At the HSE06 with spin-orbit coupling level, GaPH3I3 (space group R3) shows an offset of the smallest direct gap above the band gap from the HSE06 hybrid functional with spin-orbit interaction of 0.00 eV, an overall weight of one spin axis in the VB-edge spin texture with the HSE06 hybrid functional of 50 % and a ΔE_valley (VBM, HSE06) of 0.000 meV.

At the DFT (r2SCAN) level, ZnSc2Al2O7 (space group R3m) shows a mass per unit volume of 4.18 g/cm3 and an energy of cohesion of 6.25 eV/atom.

At the DFT-PBEsol level, Rb6Te2Se (space group Immm) shows a shear sound speed (polycrystalline) of 1.348 km s⁻¹ and an elastic-constant Debye temperature T_D of 124.1 K.

According to r2SCAN+rVV10, V2OCl2 (space group P-3m1) has a mass per unit volume of 3.98 g/cm3 and an energy of cohesion of 4.95 eV/atom.

According to DFT (r2SCAN), Zr4CoP (space group P4/mcc) has a formation energy of -0.6 eV/atom.

At the DFT-PBE level, MoIrSi (space group Pnma) shows a mass per unit volume of 12.21 g/cm3, an energy above the lowest-energy combination of other phases of -17 meV per atom, an energy of cohesion of 6.59 eV/atom and an electronic density of states at the Fermi level N(E_F) of 0.74 per eV per atom.

According to DFT-PBEsol, hexagonal vanadium disilicide has a bulk modulus B of 188 GPa. When it is measured, the bulk modulus is 167.2 GPa (single crystal, Hill average of measured single-crystal elastic constants).

According to DFT (r2SCAN), Li2TiN2 (space group Pmma) has a formation energy of -1.3 eV/atom.